First-principles data

- barium manganese trioxide (BaMnO3) (No. 187): r²SCAN+U mean atomic volume 13.0 Å³/atom [expt.: BaMnO3 (P63/mmc): volume = 13.03 Å³/atom (diffraction)]